Within r²SCAN+rVV10, the rubidium palladium selenide Rb2PdSe2 [No. 71] is found to have an atomic volume of 29 Å³ per atom.
the Ba-Ir-Cu compound BaIrCu2 [No. 166] was studied in r²SCAN, where its atomic volume equals 22 Å³ per atom.
Within SevenNet-0 (machine-learned potential), the barium cadmium oxide Ba2CdO3 [No. 71] is found to have an atomic volume of 19 Å³ per atom.
the gadolinium nickel oxide Gd2Ni2O5 [No. 123] was studied in r²SCAN+U, where its atomic volume equals 12 Å³ per atom.
Co2Ca2CP2 [No. 12] was studied in r²SCAN, where its atomic volume equals 16 Å³ per atom.
Within r²SCAN, Mg7Pd2Zn [P3m1] is found to have an atomic volume of 20 Å³ per atom.
the Mg-Ti-Ag compound MgTiAg4 [No. 65] was studied in HSE12, where its atomic volume equals 17 Å³ per atom.
Within r²SCAN, NiGa3O3 [C2/m] is found to have an atomic volume of 11 Å³ per atom.
Within r²SCAN, the La-Ir-Pt compound La5Ir2Pt [No. 63] is found to have an atomic volume of 34 Å³ per atom.
AlIn3SbP2As [No. 46] was studied in CHGNet 0.3.0 (machine-learned potential), where its atomic volume equals 27 Å³ per atom.
the platinum sulfide PtS2 [No. 186] was studied in DFT-LDA, where its atomic volume equals 18 Å³ per atom. In the lab, PtS2 (P-3m1) shows a volume of 18.26 Å³/atom (diffraction).
Within MEAM (force field), PdAl2 [Fm-3m] (+2.4% biaxial strain in the (001) plane) is found to have an atomic volume of 16 Å³ per atom.
Within r²SCAN, MgCu5Ge2O8 [No. 12] is found to have an atomic volume of 11 Å³ per atom.
KNaNdTaO5 [P4/nmm] was studied in HSE, where its atomic volume equals 15 Å³ per atom.
BiPo2O5F [No. 156] was studied in r²SCAN, where its atomic volume equals 14 Å³ per atom.
the Pd-Co compound Pd2Co3 [No. 139] was studied in r²SCAN, where its atomic volume equals 13 Å³ per atom.
C9H14ClN3O3 [No. 4] was studied in r²SCAN+rVV10, where its atomic volume equals 9 Å³ per atom.
Within r²SCAN, the Y-Cd-Tl compound Y6CdTl5 [No. 65] is found to have an atomic volume of 27 Å³ per atom.
Within r²SCAN+rVV10, C9H3F5O2 [No. 2] is found to have an atomic volume of 10 Å³ per atom. As measured, it has a volume of 10.88 Å³/atom (100 K, diffraction).
Ni4Sb3Te2 [No. 194] was studied in r²SCAN, where its atomic volume equals 20 Å³ per atom.
Within r²SCAN, the W-Cr compound WCr5 [No. 65] (remark: doubtful) is found to have an atomic volume of 13 Å³ per atom.
the U-Ni-Ga compound UNiGa5 [No. 123] was studied in r²SCAN, where its atomic volume equals 17 Å³ per atom. In experiments on it, the volume is 17.32 Å³/atom (diffraction).
Zr3CoIr2Al3 [P-62m] was studied in r²SCAN, where its atomic volume equals 17 Å³ per atom.
Within PET-OMAD-S (machine-learned potential), RbKCd2As2 [C2/m] is found to have an atomic volume of 30 Å³ per atom.
the Zr-Ni compound ZrNi5 [No. 191] was studied in r²SCAN, where its atomic volume equals 12 Å³ per atom.
PaSc3OsPt3Sb4 [R3m] was studied in r²SCAN, where its atomic volume equals 22 Å³ per atom.
Within r²SCAN, the Mg-Mn-Al compound Mg16MnAl12 [No. 160] is found to have an atomic volume of 19 Å³ per atom.
Within MACE-MPA-0 (machine-learned potential), the titanium nitride TiN [No. 194] (initialized in the wurtzite phase) is found to have an atomic volume of 11 Å³ per atom. In experiments on TiN (Fm-3m), the volume is 9.51 Å³/atom (diffraction).
Within r²SCAN, AlZnON [No. 14] is found to have an atomic volume of 11 Å³ per atom.
Within r²SCAN+rVV10, Ta2PdSe2S4 [C2/m] is found to have an atomic volume of 20 Å³ per atom.
Within r²SCAN, the tantalum niobium manganese boride TaNbMnB4 [No. 44] is found to have an atomic volume of 10 Å³ per atom.
RuPt [P4/mmm] was studied in r²SCAN, where its atomic volume equals 14 Å³ per atom.